Q: What does DFT (r2SCAN) give for Hf2TiAuN (P4/mmm)?
A: The net magnetic moment is 0.00 μB per atom.

Task: estimate the DFT (r2SCAN) result for monoclinic Sr2Cu2HfS5 (C2/m).
Answer: mean phonon frequency (Sr) 107 cm-1, mean phonon frequency (Cu) 122 cm-1, mean phonon frequency (Hf) 100 cm-1 and mean phonon frequency (S) 243 cm-1

Q: What does r²SCAN+U with independent particles and r²SCAN+U's gap, at long wavelengths give for orthorhombic BiCrMoO6 (Pna21) (gap: own, wavelength: 589, thickness: 500)?
A: The long-wave refractive index by independent particles is 2.77 and the long-wave birefringence by independent particles is 0.236.

Task: estimate the DFT (r2SCAN) result for monoclinic Dy2O2(SO4) (C2/c).
Answer: electron density of states mass 1.2 m_e, effective density of conduction states at 300 K 3.4e+19 per cm³, distance to the next conduction band 0.39 eV, hole mass 2.4 m_e, hole density of states mass 12 m_e and effective density of valence states at 300 K 1.1e+21 per cm³

Task: estimate the PBEsol + spin-orbit coupling result for Ca3Ir4Ge4 (I-43m).
Answer: electron phonon coupling lambda 0.68, three lowest branches share of lambda 22 %, superconducting temperature 3.1 K, superconducting temperature anisotropic 3.6 K, superconducting temperature by McMillan's formula 3.6 K and superconducting temperature by Allen and Dynes formula 3.7 K
Experimentally, it has a superconducting temperature of 1.8 K (roughly, from the heat capacity, on a polycrystal).

Q: What does DFT (r2SCAN) give for tetragonal Ta2NbW5 (I4/mmm)?
A: The resistivity times mean free path along worst axis is 11.2 ×10⁻¹⁶ Ω m².

Q: What does DFT (r2SCAN) give for TaPd2Cu (I4/mmm)?
A: The reflectance (450 nm) is 52 %, the reflectance (550 nm) is 53 %, the reflectance (633 nm) is 50 % and the reflectance (650 nm) is 50 %.

Q: What does HSE06 + spin-orbit coupling give for electrons in SrTiN2 (P4/nmm)?
A: The highest power factor over relaxation time (300 K) is 7.5 ×10¹⁰ W/(m K² s), the highest power factor over relaxation time (600 K) is 14 ×10¹⁰ W/(m K² s) and the highest power factor over relaxation time (900 K) is 20 ×10¹⁰ W/(m K² s).

Task: estimate the DFT (r2SCAN) result for YbCr4Al8 (I4/mmm).
Answer: bulk modulus 90 GPa

Q: What does PET-OMat-S (machine-learned potential) give for cubic NbIrSi (F-43m)?
A: The volume is 17.6 Å³ per atom.
Experiment gives NbIrSi (Pnma) a volume of 14.76 Å³/atom (diffraction).

Task: estimate the DFT (r2SCAN) result for tetragonal MoRh6Pt (P4/mmm).
Answer: unscreened plasma energy of free electrons 6.19 eV, least unscreened plasma energy over polarisations 5.57 eV, lowest plasmon 9.25 eV, plasmonic quality −ε1/ε2 at 633 nm 0.58, sunlight absorbed by an opaque piece 23 % and daylight through a 10 nm film 9 %

Q: What does r²SCAN+rVV10 with HSE06 band edges give for Fm-3m ZrN(100) on R-3m BaGeF6(10-10) (remark: this method failed a lab check: a barrier's change between two metals on one substrate)?
A: The electron barrier is 1.57 eV and the hole barrier is 6.98 eV.

Task: estimate the r²SCAN+rVV10 result for Fm-3m Al(110) on R-3m RbTbS2(10-14), fit 2.
Answer: shortest distance across 2.37 Å and interface dipole 1.49 eV

Task: estimate the r²SCAN+U+rVV10 result for orthorhombic FeBr2 (Pnma).
Answer: formation energy -0.82 eV per atom
In experiments on FeBr2 (P-3m1), the formation enthalpy is -60.02 kcal/mol (298 K).

Task: estimate the DFT (r2SCAN) result for trigonal Ti2Pd3In (P-3m1).
Answer: unscreened plasma energy of free electrons 2.30 eV, least unscreened plasma energy over polarisations 2.19 eV, lowest plasmon 11.63 eV, sunlight absorbed by an opaque piece 46 %, daylight through a 10 nm film 33 % and width of hyperbolic range 0.00 eV

Q: What does DFT (r2SCAN) give for Sc3AuAl2 (P4/mmm)?
A: The resistivity times mean free path along worst axis is 29.4 ×10⁻¹⁶ Ω m².

Q: What does HSE12s give for Cu substituting for Mg in MgTiZn (P4/nmm) (1 in 8)?
A: The density of states within about 0.4 eV of the Fermi level is 0.468 states/eV per atom.

Task: estimate the r²SCAN+rVV10 result for tetragonal Y4PTe3 (I4/mmm).
Answer: nearest neighbours (Y–P) 2.70 Å and nearest neighbours (Y–Te) 3.01 Å

Task: estimate the hybrid DFT (HSE06) result for trigonal CeTh2O6 (P-3m1).
Answer: computed least direct gap 3.61 eV, computed band gap with spin-orbit coupling 3.40 eV and computed least direct gap with spin-orbit coupling 3.46 eV

Q: What does DFT (r2SCAN) give for In2Ga2As2PSb (Cmm2)?
A: The volume is 26.4 Å³ per atom.

Task: estimate the DFT (r2SCAN) result for monoclinic La4IrPd2 (C2/m).
Answer: field gradient Vzz (Pd) -6.17 ×10²¹ V/m², field gradient's asymmetry (Pd) 0.48, quadrupole coupling size (Pd) 98.4 MHz and highest NQR line (Pd) 28.3 MHz

Task: estimate the DFT (PBEsol) result for tetragonal ordered Mg0.25Zn0.75O (P-4m2) ((001) biaxial strain, ε = +3%).
Answer: energy relative to the unstrained cell 5.723 meV/atom and mean in-plane stress, positive in tension 2.532 GPa

Task: estimate the DFT (r2SCAN) result for monoclinic Ba3Cu4Si2 (C2/m).
Answer: reflectance (450 nm) 44 %, reflectance (550 nm) 49 %, reflectance (633 nm) 52 % and reflectance (650 nm) 52 %

Q: What does r²SCAN+rVV10 give for monoclinic BaCa2MgCl8 (P2/m)?
A: The formation energy is -2.65 eV per atom.

Task: estimate the r²SCAN+rVV10 result for orthorhombic La3SbS6 (Cmc21).
Answer: gap slope with pressure -197 meV/GPa, computed gap slope with log volume 8.39 eV, computed least direct gap slope with log volume 8.90 eV and hydrostatic bulk modulus 42.6 GPa

Q: What does r²SCAN+rVV10 give for 1L-MoSi2N4/1L-PbFI?
A: The binding energy is 14.10 meV/Å², the spacing is 3.559 Å and the interface dipole is -0.01 eV.

Task: estimate the DFT (r2SCAN) result for orthorhombic YAgS2 (Pnma).
Answer: mean electron effective mass 1.20 electron masses

Q: What does DFT (r2SCAN) give for tetragonal HfCuGe2 (P4/nmm)?
A: The interband ε2 (0.5 eV) is 40, the interband ε2 (0.75 eV) is 27, the interband ε2 (1 eV) is 31, the interband ε2 (1.25 eV) is 34, the interband ε2 (1.5 eV) is 26 and the interband ε2 (2 eV) is 23.

Task: estimate the r²SCAN with HSE06 band edges result for calcium on the zirconium site in monoclinic Ca2Zr3O8 (C2/m) (2a (0, 0, 0)) (remark: further charges may be stable).
Answer: unpaired electrons (charge 0) 0.00, unpaired electrons (charge -1) 1 and unpaired electrons (charge -2) 0.00

Q: What does r²SCAN+rVV10 shifted to the HSE06 gap give for Rb3PaU3Te8 (R-3m)?
A: The computed onset above band gap is 0.06 eV, the onset of direct absorption at 10 per μm is 1.45 eV, the direct absorption at 589 nm is 9.3 per μm and the efficiency of an ideal solar cell 0.5 μm thick by direct absorption is 30.5 %.

Q: What does DFT (r2SCAN) give for Ta5Fe4Ru (P4/mmm)?
A: The interband ε2 (0.5 eV) is 47, the interband ε2 (0.75 eV) is 37, the interband ε2 (1 eV) is 28, the interband ε2 (1.25 eV) is 32, the interband ε2 (1.5 eV) is 28 and the interband ε2 (2 eV) is 24.

Task: estimate the DFT (r2SCAN) result for tetragonal MgCu8 (I4/mmm).
Answer: resistivity times mean free path along worst axis 8.63 ×10⁻¹⁶ Ω m²